DFT results

Q: What does PBEsol give for vanadium tantalum carbide (VTaC2) in P-6m2?
A: The unit-cell parameter a is 3.579 Å, the cell length c is 4.231 Å, the calculated density is 9.055 g cm⁻³ and the average nearest-neighbor distance is 2.066 Å.

Task: estimate the PBEsol result for barium copper sulfur fluoride (BaCuSF) in P4/nmm.
Answer: unit-cell parameter a 4.036 Å, cell length c 8.953 Å, calculated density 5.737 g cm⁻³ and average nearest-neighbor distance 2.490 Å
Experiment gives it a = 4.123, c = 9.033 Å.

Task: estimate the PBEsol result for bcc molybdenum (at p = 5 GPa).
Answer: unit-cell parameter a 3.109 Å, calculated density 10.60 g cm⁻³, average nearest-neighbor distance 2.693 Å, minimum first-shell distance around Mo 2.693 Å, largest Mo–ligand distance in the first coordination shell 2.693 Å and ΔV/V -1.692 %
Experimentally, Mo (Im-3m) at ambient pressure has a density of 10.22 g/cm³ (at STP). Experimentally, Mo (bcc, Im-3m) at ambient pressure has a = 3.14 Å (293 K).

Task: estimate the r²SCAN result for As2 Ga1 In2 Sb1 in I-4m2.
Answer: unit-cell parameter a 4.317 Å, cell length c 18.41 Å, calculated density 5.526 g cm⁻³ and average nearest-neighbor distance 2.610 Å